Calculated properties

Crystal  Symmetry  Case  Theory  Remark  Result  experiment
LiAcBiH  P3m1  -  r2SCAN  -  basal-plane hole effective mass 0.99 m₀; hole eff. mass (c direction) 3.1 m₀  -
ScGeSbO₆  P4₂nm  F_O center, growth environment most conducive to this defect, lattice site 4c (0.21, 0.21, 0.83)  r2SCAN with HSE06 band edges  -  formation energy with the Fermi level at midgap 0.07 eV  -
K₈ThMo₆O₂₄  P-1  -  HSE06  -  calculated bandgap 5.5 eV  -
AuCr₂Se₄  Fd-3m  -  r2SCAN  -  nearest-neighbour bond length d(Cr–Se) 2.53 Å; nearest-neighbour bond length d(Au–Se) 2.54 Å  -
Cs₂HgB₉Se₉  P-1  -  r2SCAN  -  energy above the hull (EAH) 0.0 meV per atom; cohesion energy 4.36 eV atom⁻¹; ρ 3.89 g/cm³; formation energy per atom including spin-orbit coupling -0.537 eV atom⁻¹  -
MgPdCuSi  F-43m  -  r2SCAN  -  interband contribution to ε_2 at 3 eV 14; interband contribution to ε_2 at 5 eV 6.1  -
PbTaSe₂  P-6m2  -  BLYP  -  P-wave velocity 3.06 km s⁻¹; transverse sound speed c_T 1.65 km s⁻¹; Debye temperature 176 K  Debye temperature 145 K (single crystal, calorimetric, low-temperature heat capacity)
CsPd(SO₄)₂  P-1  -  r2SCAN  -  energy above the hull (EAH) 33 meV per atom; cohesion energy 4.13 eV atom⁻¹; ρ 3.78 g/cm³  -
RbGaCl₃  P2₁/c  -  r2SCAN+rVV10  -  electron density-of-states effective mass 6.2 m₀; N_c at 300 K 3.9e+20 per cm³; energy of the next conduction band above the lowest one 0.00 eV; m_h* 10 m₀; hole density-of-states effective mass 8.3 m₀; effective density of states in the valence band at 300 K 6e+20 per cm³  -
ordered BeSnP₀.₅As₁.₅  C2  +3% (001) biaxial strain, out-of-plane dimension fixed  PET-OMAD-S (machine-learned potential)  -  wavenumber of the lowest-lying optical phonon at the Brillouin zone centre (negative if imaginary) 83.34 cm-1  -
BaSi(PO₄)₂  C2/m  at a temperature of 300 K  r2SCAN  -  median group velocity v_g of the heat carriers in the most thermally resistive direction 2.4 km s⁻¹; median relaxation time τ of the heat carriers in the most thermally resistive direction 11 ps  -
Ga2Se2S  I41md  -  r2SCAN+rVV10  -  nearest-neighbour bond length d(Ga–S) 2.23 Å; nearest-neighbour bond length d(Ga–Se) 2.41 Å  -
luzonite-type In₀.₇₅Ga₀.₂₅As  P-43m  at a temperature of 600 K  r2SCAN+rVV10  -  median mean free path of heat-carrying phonons 120 nm; median velocity of the phonons responsible for heat conduction 2.3 km s⁻¹; thermal-conductivity-weighted median phonon lifetime 53 ps  -
Sr₂Ga₃Ge₄  Cmce  -  r2SCAN  -  Ge 4p electron count per atom (filled states) 2.9; DOS-weighted average of E − E_F over occupied Ge 4p states -2.62 eV  -
Sc₄AlN₃  P6₃/mmc  -  r2SCAN  -  average volume per atom 14 Å^3/atom  -
Y₂MgCoC  P4/mmm  -  r2SCAN  -  interband contribution to ε_2 at 0.5 eV 57; interband contribution to ε_2 at 0.75 eV 35; interband contribution to ε_2 at 1 eV 21; interband contribution to ε_2 at 1.25 eV 18; interband contribution to ε_2 at 1.5 eV 19; interband contribution to ε_2 at 2 eV 15  -
Mg₂Ti₃O₈  P6₃mc  -  r2SCAN  -  largest purely electronic Pockels coefficient r_el 0.51 pm/V  -
LiV2O6H  C2/c  -  r2SCAN  -  electron effective mass along a direction 2° from [001] 2.2 m₀; electron effective mass along [010] 5.0 m₀; conduction-band effective mass 2° off the bc-plane normal 6.3 m₀  -
AsPO₄  Pnma  holes  r2SCAN with spin–orbit coupling  -  maximum power factor per unit relaxation time (PF/τ) at 300 K 17 ×10¹⁰ W/(m K² s); maximum power factor per unit relaxation time (PF/τ) at 600 K 23 ×10¹⁰ W/(m K² s); maximum power factor per unit relaxation time (PF/τ) at 900 K 24 ×10¹⁰ W/(m K² s)  -
AlVO₄  C2/m  (001) surface, film thickness 18.1 Å  PET-MAD-S 1.6 (machine-learned potential)  -  surface energy per unit area 0.6 J m-2  -
Ni4GaSn2Sb  I4/mmm  -  PBEsol+DMFT  -  largest paramagnetic-state d-shell local moment at long times 0.086 Bohr magnetons; maximum instantaneous local moment of a d shell 0.956 Bohr magnetons; quasi-particle mass in units of the bare band mass 1.231  -
Tl₄SnS₃  P4/ncc  -  r2SCAN+rVV10 shifted to the HSE06 gap  -  index of refraction at 589 nm for light polarized perpendicular to the c-axis 4.33; n (E ∥ c, λ = 589 nm) 3.96  -
Pd₃Cu₃Zn₂Al₄  P-3m1  (11-20) surface  r2SCAN  -  surface energy per unit area 1.3 J m-2  -
niobium diselenide/single-layer hafnium disulfide  -  -  r2SCAN+rVV10  -  unrelaxed W_sep 0.256 J m-2; interfacial spacing 3.34 Å; contact work function 5.778 eV; E_vac(with sheet) − E_vac(without sheet) -0.047 eV  -
B2 YbAu  -  -  r2SCAN  -  average volume per atom 23 Å^3/atom  volume 22.62 Å³/atom (diffraction)
Mg₂Ag₂Al  Immm  -  r2SCAN  -  interband contribution to ε_2 at 0.5 eV 60; interband contribution to ε_2 at 0.75 eV 53; interband contribution to ε_2 at 1 eV 30; interband contribution to ε_2 at 1.25 eV 21; interband contribution to ε_2 at 1.5 eV 15; interband contribution to ε_2 at 2 eV 16  -
MgBeO2  Pna21  -  r2SCAN  signs depend on the cell's orientation  piezoelectric stress coefficient e15 -0.45 C/m2; piezoelectric stress coefficient e24 -0.34 C/m2; piezoelectric stress coefficient e31 -0.57 C/m2; piezoelectric stress coefficient e32 -0.79 C/m2; piezoelectric stress coefficient e33 1.62 C/m2  -
chalcopyrite MgSiN2  I-42d  -  RPA@r2SCAN  -  formation energy -1.3 eV atom⁻¹  -
Ba₁₂Lu₂₃AgO₄₈  Pm  -  HSE06  -  calculated fundamental gap including spin–orbit effects 1.55 eV  -
Bi4MnSe7  Cm  -  r2SCAN+rVV10  -  modulus of the Mn atomic spin moment with SO coupling 4.33 Bohr magnetons  -
CsNaSnBr6  P312  -  r2SCAN+rVV10  -  formation energy -1.3 eV atom⁻¹  -
FeTaO₄  F222  -  r2SCAN+rVV10  -  magnetic moment per atom 0.0 μB per atom  -